DFT-r2SCAN gives LiNi2B2 in I41/amd a magnetization M of 0.00 Bohr magnetons per atom. DFT-PBEsol predicts that ordered Mg0.5Cd0.5S in P-4m2 (ε_biax = +3% in the (001) plane, all other strains zero) has an E(ε) − E(0) of 15.09 meV atom⁻¹ and a mean in-plane stress (negative in compression) of 3.396 GPa. DFT-PBEsol predicts that rock-salt ScSb in Fm-3m has an average volume per atom of 24.5 Å^3/atom. Experimentally, it has a volume of 25.14 Å³/atom (diffraction). DFT-r2SCAN gives SrPH in R3m an average volume per atom of 20.9 Å^3/atom. DFT-r2SCAN gives CoFe5O8 in R-3m an average volume per atom of 10.3 Å^3/atom. DFT-r2SCAN predicts that Gd2H4Te in R-3m has a bulk modulus K of 75 GPa. DFT-r2SCAN gives Bi3ScO3F6 in R-3 an ion-clamped dielectric constant of 3.47, a frequency of the lowest-lying optic mode at the zone centre of 49 1/cm, a highest zone-centre phonon wavenumber with the longitudinal-optical (LO) correction of 599 1/cm and a minimum principal static dielectric constant ε_s,min of 11.90. SevenNet-0 (machine-learned potential) gives the Ni(Pt) defect in Pt2Si in Fmmm (+1.2% biaxial strain in the (110) plane, 1/16 doping) an energy of substitution of 0.29 eV. r²SCAN+rVV10 predicts that BaMgSbAs in Imm2 has a theoretical density of 5.09 g/cc and a crystal binding energy relative to isolated atoms of 3.53 eV atom⁻¹. anisotropic Eliashberg theory in PBEsol gives La4Yb in R-3m a critical temperature within the anisotropic Migdal–Eliashberg formalism of 10.3 K. DFT-PBEsol gives Ni2HgGe in Fm-3m (remark: without LO-TO splitting) a highest-frequency Γ mode without LO–TO splitting of 176 1/cm. HSE06+D3 gives AlNS2Cl6 in Imm2 a calculated VBM–CBM gap of 2.64 eV. HSE06 with spin-orbit coupling gives Ra2AcBiO6 in R-3 a HSE06+SOC band gap of 3.24 eV, a valence-band-edge spin splitting calculated with HSE06 of 0.000 meV, a HSE06 valence-band-edge Rashba constant of 0.00 eV Å, a HSE06 spin-splitting energy ΔE at the CBM of 0.000 meV, a CBM Rashba splitting coefficient calculated with HSE06 of 0.00 eV Å and a ΔE_valley (VBM, HSE06) of 0.000 meV. a learned potential, harmonic, on a structure that the potential relaxed and DFT didn't gives KBSe2 in C2/c (element: K) a frequency of the softest zone-centre optic mode with a machine-learning interatomic potential (negative when imaginary) of 9 1/cm, a MLIP highest zone-center phonon frequency without the non-analytical correction of 727 1/cm, a lowest vibrational wavenumber among modes that double the unit cell (machine-learned force field, negative when imaginary) of 27 1/cm, an imaginary soft-mode frequency from an ML potential (most negative value, 0 if none) of 0 1/cm, a highest phonon frequency from a machine-learned interatomic potential of 735 1/cm and a first moment of the normalised phonon DOS from a machine-learned potential of 239 1/cm. DFT (LDA) predicts that hcp Sc in P63/mmc has a mean density of states in a window of roughly ±0.2 eV centred on E_F of 1.839 states/eV per atom and an average band velocity magnitude at E_F of 2.585 10⁵ m/s. PET-OMAD-S (machine-learned potential) gives cubic BAs in F-43m a G_Hill of 107.5 GPa, an E_VRH of 254.4 GPa, a Poisson's ratio from the Hill-averaged bulk and shear moduli of 0.183, a longitudinal acoustic velocity (polycrystalline average) of 7.286 km s⁻¹, a polycrystalline shear wave velocity of 4.539 km s⁻¹ and an elastic Debye temperature θ_D of 623.3 K. In experiments on BAs (F-43m), the shear modulus is 128 GPa (zincblende, single crystal, averaged), the Young's modulus is 388 GPa (cubic, single crystal), the Poisson's ratio is 0.22 (cubic) and the Debye temperature is 800 K (zincblende).